[r²SCAN+U] MoGdCa2O6 (P21/c, monoclinic): E_above_hull = 42 meV atom⁻¹, mass density = 5.42 g/cm^3
[r²SCAN] In2PtPd8 (C2/m, monoclinic): density of states at the Fermi energy = 0.61 per eV per atom
[r²SCAN+rVV10] barium ditelluride (I4/mcm, tetragonal): bulk modulus K = 33 GPa
[r²SCAN+rVV10, against HSE06's band edges] In3BiS4 (Cc, monoclinic), Al at an interstitial site: min(ET − EV, EC − ET) for the deepest defect level = 0.21 eV
[r²SCAN] La3Mg7Zn4 (C2/m): shear modulus μ = 21.2 GPa, elastic modulus = 55.2 GPa, ν = 0.30, mass density = 4.24 g/cm^3, K = 46.4 GPa, elastic anisotropy (universal index) = 1.1
[r²SCAN] Chevrel-phase Mo3MgSe4 (P-1, triclinic): r2SCAN band gap without spin-orbit coupling = 1.38 eV
[r²SCAN+rVV10] MgSr2P2 (Ibam, orthorhombic): electron effective mass along c = 0.28 m₀, electron m* (∥ b) = 0.44 m₀, a-axis electron effective mass = 0.91 m₀
[HSE06+D3] β-yttrium(III) fluoride: cell volume per atom = 12 Å³ per atom [expt.: volume 11.95 Å³/atom (diffraction)]